HSE06 gives MoMg₃O₆ (space group R3, rhombohedral) a theoretical smallest valence-to-conduction band separation at the same k-point of 4.02 eV.
PBE+D3(BJ) gives a two-dimensional crystal of Li₄OI₂ (space group I4/mmm, tetragonal) (1 layer) an energy of cleavage of 0.40 J m-2.
r2SCAN+rVV10 gives YCl3 (space group P63/m) a density of 3.45 g/cm³ and a cohesive energy per atom of 4.77 eV atom⁻¹. Experimentally, YCl3 (C2/m) has a cohesive energy of 4.64 eV per atom (heats of formation). Experimentally, YCl3 (monoclinic, C2/m) has a density of 2.61 g/cm³ (298 K, X-ray density).
HSE06@PBE gives a (110)-oriented surface of anatase hafnium oxide (7.1 Å film) a theoretical minimum direct energy gap of 5.012 eV. Experimentally, bulk HfO2 (phase not stated) has a smallest direct gap of 5.9 eV.
r2SCAN gives Zr2Ta5In (space group P4/mmm) a density of 12.66 g/cm³, a cohesive energy per atom of 6.77 eV atom⁻¹ and a N(E_F) of 1.11 per eV per atom.
r2SCAN gives Dy2CoTcO6 (space group P21/c) (remark: 4f moments left out) a total magnetic moment per atom of 0.00 μB/atom.
PET-OMAD-S (machine-learned potential) predicts that ordered Li₂Te₀.₇₅S₀.₂₅ (space group Pm-3m, cubic) has a polycrystalline shear wave velocity of 2.454 km/s and a Θ_D (elastic) of 296.0 K.
RPBE+D3 predicts that zinc-blende ZnSe (-2.4% uniaxial strain along [001]) has a volume per atom of 22.8 Å^3/atom. Experiment gives unstrained ZnSe (F-43m) a volume of 22.55 Å³/atom (diffraction).
PBEsol predicts that rock-salt HfC (space group Fm-3m) (at 4 GPa) has a room-temperature resistivity of 12.8 uOhm cm. As measured, HfC (cubic (A1), Fm-3m) at ambient pressure has a resistivity of 37 μΩ cm.
B3LYP gives Cs2KLa3S6 (space group C2/m) (remark: doubtful: it includes the strain energy of another functional's geometry) an alloy formation enthalpy from the R-3m parent compounds KLaS₂ and CsLaS₂ of 13.35 meV/atom.
PBEsol gives CuAl (space group P63/mmc) (on the lattice of AgAl) a ρλ along the c-axis of 11.35 10⁻¹⁶ Ω m².
r2SCAN+rVV10 gives ZnBeS2 (space group R3m) a formation enthalpy of -1.06 eV atom⁻¹.
PBEsol gives zinc-blende BP (space group F-43m) (-2.4% uniaxial strain along [111]) a longitudinal sound velocity v_l (polycrystalline) of 11.50 km/s, a polycrystalline shear wave velocity of 7.393 km/s and a Θ_D (elastic) of 1076 K. As measured, unstrained BP (F-43m) has a Debye temperature of 985 K.
r2SCAN gives B2 ruthenium monosilicide a volume per atom of 12.4 Å^3/atom.
PBE+D3(BJ) predicts that a two-dimensional crystal of ordered MoS₁.₅Se₀.₅ (space group C2/m, monoclinic) (2 layers) has an energy of cleavage of 0.54 J m-2.
r2SCAN+rVV10 gives SnPdF₈ (space group I4/mmm, tetragonal) a density of 3.06 g/cm³, an energy above the lowest-energy combination of other phases of 176 meV/atom and a cohesive energy per atom of 3.36 eV atom⁻¹.